First-principles data

DFT-r2SCAN gives tetragonal Ca₂Pd₃CuGa₄ in P4̄m2, No. 115 an E_above_hull of 25 meV atom⁻¹, an E_coh per atom of 3.82 eV per atom, a DOS(EF) of 0.46 per eV per atom, an unenhanced Sommerfeld coefficient γ of 10.8 mJ/(mol K²) and a ρ_calc of 6.62 g/cc.
PET-OMAD-S (machine-learned potential) gives Au a directionally averaged linear coefficient of thermal expansion (CTE) at 300 K of 16.72 ppm/K, a Grüneisen parameter at 300 K of 3.353, a heat capacity at constant pressure (300 K) of 25.77 J/(mol K) and an entropy at 298.15 K of 48.54 J/(mol K). Experimentally, Au (Fm-3m) has a linear thermal expansion coefficient of 14.1 10⁻⁶/K (293 K, selected literature value), a Grüneisen parameter of 3.03 (293 K, from expansion), a heat capacity of 25.5 J/(mol K) (298 K) and a standard entropy of 47.4 J/(mol K) (fcc, 298 K).
DFT-r2SCAN gives Zr-Pt-P amorphous alloy (35 at.% Pt and 15 at.% P, balance Zr) (remark: a learned potential made the glass) a Fermi-level density of states of 0.64 per eV per atom and a noninteracting Sommerfeld coefficient of 1.8 ×10⁻⁴ k_B/K per atom.
r²SCAN, harmonic gives NaBiS2 in C2/c an ω_upper/ω_lower of the lowest phonon gap (r2SCAN, 1 if none) of 1, a zero-point energy (r2SCAN) of 27.9 meV atom⁻¹ and a r2SCAN phonon entropy Sph(298 K) of 148.4 J/(mol K).
DFT-r2SCAN predicts that cubic Th₃HgC in Pm3̄m, No. 221 has an E_above_hull of 72 meV atom⁻¹, an E_coh per atom of 5.47 eV per atom, a DOS(EF) of 0.67 per eV per atom, an unenhanced Sommerfeld coefficient γ of 7.95 mJ/(mol K²), a ρ_calc of 11.57 g/cc and a formation enthalpy with spin-orbit coupling of -0.314 eV per atom.
PBEsol+DMFT gives cubic TiRuFeAl in F4̄3m, No. 216 an electronic heat capacity coefficient of 16.636 mJ/(mol K²).
DFT-r2SCAN predicts that Ti2V3Si4 in P21/c has an E_above_hull of 0.0 meV atom⁻¹, an E_coh per atom of 5.42 eV per atom, a DOS(EF) of 0.45 per eV per atom, an unenhanced Sommerfeld coefficient γ of 9.54 mJ/(mol K²) and a ρ_calc of 4.86 g/cc.
DFT-r2SCAN gives rhombohedral Re₆P₁₃ in R3̄, No. 148 an E_above_hull of 3 meV atom⁻¹, an E_coh per atom of 5.14 eV per atom, a DOS(EF) of 0.38 per eV per atom, an unenhanced Sommerfeld coefficient γ of 17.1 mJ/(mol K²), a ρ_calc of 8.49 g/cc and a formation enthalpy with spin-orbit coupling of -0.413 eV per atom.
r²SCAN, harmonic, at constant volume gives orthorhombic LuB₂C₂ in Pbam, No. 55 a constant-volume heat capacity at 298 K (r2SCAN, harmonic approximation) of 68.0 J/(mol K).
PBEsol+DMFT gives tetragonal SrNi₄Ga₂ in I4/mcm, No. 140 an electronic heat capacity coefficient of 20.636 mJ/(mol K²).
DFT-r2SCAN gives Cr3Si-type Mo₃Os an E_above_hull of 26 meV atom⁻¹, an E_coh per atom of 6.24 eV per atom, a DOS(EF) of 0.91 per eV per atom, an unenhanced Sommerfeld coefficient γ of 8.56 mJ/(mol K²), a ρ_calc of 12.94 g/cc and a formation enthalpy with spin-orbit coupling of 0.003 eV per atom. Measurements on it find a density of 13.1 g/cm³ (approximate).
r²SCAN, quasi-harmonic to first order, at constant pressure, with the electrons' part, if any gives pyroxene-type BiGaO₃ a constant-pressure heat capacity Cp at 300 K computed with the r2SCAN functional of 100.0 J/(mol K).
DFT-r2SCAN gives SrLa3Ir in Imma an E_above_hull of 69 meV atom⁻¹, an E_coh per atom of 4.50 eV per atom, a DOS(EF) of 1.12 per eV per atom, an unenhanced Sommerfeld coefficient γ of 13.25 mJ/(mol K²), a ρ_calc of 6.04 g/cc and a formation enthalpy with spin-orbit coupling of -0.346 eV per atom.
r²SCAN+U predicts that monoclinic CuRhTeO₆ in C2/c, No. 15 has an E_above_hull of 79 meV atom⁻¹, a DOS(EF) of 0.33 per eV per atom, an unenhanced Sommerfeld coefficient γ of 7.02 mJ/(mol K²), a ρ_calc of 6.47 g/cc and a formation enthalpy with spin-orbit coupling of -0.950 eV per atom.
PBEsol+DMFT gives tetragonal Mo₃Pt₁₂Al in P4/mmm, No. 123 (at the lattice parameters of Cr₃Pt₁₂Al) an electronic heat capacity coefficient of 75.62 mJ/(mol K²).
DFT-r2SCAN gives tetragonal Hf₂TiRu in P4/mmm, No. 123 an E_above_hull of 57 meV atom⁻¹, an E_coh per atom of 6.31 eV per atom, a DOS(EF) of 0.94 per eV per atom, an unenhanced Sommerfeld coefficient γ of 8.88 mJ/(mol K²), a ρ_calc of 11.39 g/cc and a formation enthalpy with spin-orbit coupling of -0.393 eV per atom.
r²SCAN+rVV10 gives BaGaSb in P3m1 a vib. entropy (50 K) of 22.8 J/(mol K), a vib. entropy (100 K) of 57.9 J/(mol K), a vib. entropy (200 K) of 104.1 J/(mol K), a vib. entropy (298 K) of 132.9 J/(mol K), a vib. entropy (600 K) of 184.5 J/(mol K) and a vib. entropy (1000 K) of 222.6 J/(mol K).
r²SCAN+U, quasi-harmonic to first order, at constant pressure, with the electrons' part, if any gives orthorhombic MgV₂O₅ in Cmcm, No. 63 a CP (r²SCAN+U, T = 300 K) of 144.8 J/(mol K).
DFT-r2SCAN gives tetragonal Pt₄GaSb in P4/mmm, No. 123 an E_above_hull of 28 meV atom⁻¹, an E_coh per atom of 5.12 eV per atom, a DOS(EF) of 0.29 per eV per atom, an unenhanced Sommerfeld coefficient γ of 4.14 mJ/(mol K²), a ρ_calc of 15.02 g/cc and a formation enthalpy with spin-orbit coupling of -0.390 eV per atom.
r²SCAN+DMFT at 600 K with a fixed double counting gives cubic Ti₄Mn in P2₁3, No. 198 (double counting: fixed, bands: r2scan, kelvin: 600) a magnetic-ion PDOS normalized to the total DOS at the poorer DMFT gap edge (0 when the gap is absent or determined by a wide band) of 0.00 % and an electronic heat capacity coefficient by DMFT of 26.0 mJ/(mol K²).
DFT-r2SCAN gives monoclinic Ba₆ZnRu₂O₁₂ in C2/m, No. 12 a vib. entropy (50 K) of 48 J/(mol K), a vib. entropy (100 K) of 164 J/(mol K), a vib. entropy (200 K) of 378 J/(mol K), a vib. entropy (298 K) of 542 J/(mol K), a vib. entropy (600 K) of 876 J/(mol K) and a vib. entropy (1000 K) of 1136 J/(mol K).
DFT-r2SCAN gives orthorhombic LaCuInGa₂ in Imm2, No. 44 an E_above_hull of 12 meV atom⁻¹, an E_coh per atom of 3.74 eV per atom, a DOS(EF) of 0.29 per eV per atom, an unenhanced Sommerfeld coefficient γ of 3.35 mJ/(mol K²) and a ρ_calc of 7.35 g/cc.
a learned potential, harmonic, on a structure that the potential relaxed and DFT didn't predicts that tetragonal FeCd₃In₈Sn₄As₁₆ in I4̄m2, No. 119 has an edge ratio ν_high/ν_low of the lowest-lying vibrational band gap predicted by an ML potential (1 for a gapless spectrum) of 1.05, a vibrational zero-point energy calculated with a machine learning force field of 28.1 meV atom⁻¹ and a harmonic lattice entropy at 298 K from ML force field phonons of 1210 J/(mol K).
r²SCAN+rVV10 gives V2MoS6 in C2/m an E_above_hull of 112 meV atom⁻¹, an E_coh per atom of 4.74 eV per atom, a DOS(EF) of 0.27 per eV per atom, an unenhanced Sommerfeld coefficient γ of 5.76 mJ/(mol K²) and a ρ_calc of 4.04 g/cc.